| compound | space group | system | method | volume [Å³ per atom] | experiment |
|---|---|---|---|---|---|
| trigonal Te2Se | P-3m1 | - | r²SCAN+rVV10 | 28 | - |
| monoclinic RbCdSnBr5 | C2/c | - | r²SCAN+rVV10 | 37 | - |
| orthorhombic V2B3 | Cmcm | (001)-plane biaxial strain: -2% | r²SCAN+D3(BJ) | 8 | unstrained V2B3 (Cmcm): volume 8.41 Å³/atom (diffraction) |
| orthorhombic VNi5 | Cmmm | - | PBEsol | 11 | - |
| hexagonal ZrS | P63mc | - | HSE06 | 21 | ZrS (P4/nmm): volume 19.88 Å³/atom (diffraction) |
| ZrTaB4 | P6/mmm | - | r2SCAN | 10 | - |
| PuMgSbI | R-3m | - | r²SCAN+rVV10 | 33 | - |
| orthorhombic NbVO5 | Pnma | - | HISS | 16 | - |
| orthorhombic MgCo6As2P2 | Amm2 | - | r2SCAN | 12 | - |
| orthorhombic WRu3 | Pmmn | - | r2SCAN | 14 | - |
| tetragonal NbO(CO3) | P42/mnm | - | r²SCAN+rVV10 | 15 | - |
| orthorhombic RuPt | Pmmn | - | r2SCAN | 14 | - |
| ZnIn2Se4 | P3m1 | - | r²SCAN+rVV10 | 26 | ZnIn2Se4 (I-4): volume 26.60 Å³/atom (diffraction) |
| monoclinic NiIr2O5 | Cm | - | r²SCAN+U | 10 | - |
| monoclinic CaYPt2Cd | C2 | - | r2SCAN | 22 | - |
| VNbGaC | P63/mmc | random solid solution | r2SCAN | 13 | - |
| monoclinic Sc2MnGeSi | C2/m | - | r2SCAN | 18 | - |
| Bi(IO3)3 | P21/c | - | r2SCAN | 16 | volume 15.37 Å³/atom (diffraction) |
| monoclinic Cd2As3I | C2/c | (010)-plane biaxial strain: -1% | PET-OMAD-S+D3(BJ) (machine-learned potential) | 25 | unstrained Cd2As3I (C2/c): volume 26.35 Å³/atom (diffraction) |
| MgSc6Te8 | Fm-3m | - | r²SCAN+rVV10 | 27 | - |
| monoclinic C6H4CdN6O8Pb2 | C2/c | - | r²SCAN+rVV10 | 11 | volume 10.92 Å³/atom (293 K, diffraction) |
| Li3VS4 | P-43m | - | r2SCAN | 26 | - |
| orthorhombic CoHfTe2 | Cmce | - | r²SCAN+rVV10 | 24 | - |
| C14H18Ag2Cl4N2 | C2/m | - | r²SCAN+D3(BJ) | 11 | - |
| hexagonal CrNiP | P-62m | - | PBEsol | 11 | - |
| LaScZn2 | Fm-3m | - | TPSS | 22 | - |
| tetragonal Y2Pt3AgGe4 | P-4m2 | - | r2SCAN | 19 | - |
| SnSb11 | P3m1 | - | r²SCAN+rVV10 | 30 | - |
| cubic Nb6MoPt | Pm-3 | - | BLYP | 18 | - |
| hexagonal Hf2Co3Ge | P63/mmc | - | PBEsol | 14 | - |
| rhombohedral Cu2Cr3TiS8 | R-3m | - | r2SCAN | 17 | - |
| tetragonal Zr2TcSi2 | P4/mbm | - | r2SCAN | 17 | - |